DFT results

crystal	method	V_0 (AFQMC) [A^3/atom]	relative AFQMC correction to the equilibrium volume [%]	AFQMC bulk modulus [GPa]	experimental value
α-thorium orthosilicate	AFQMC on the volume (with the RPA's size correction)	13.52	0.3	178	volume = 13.39 Å³/atom (diffraction)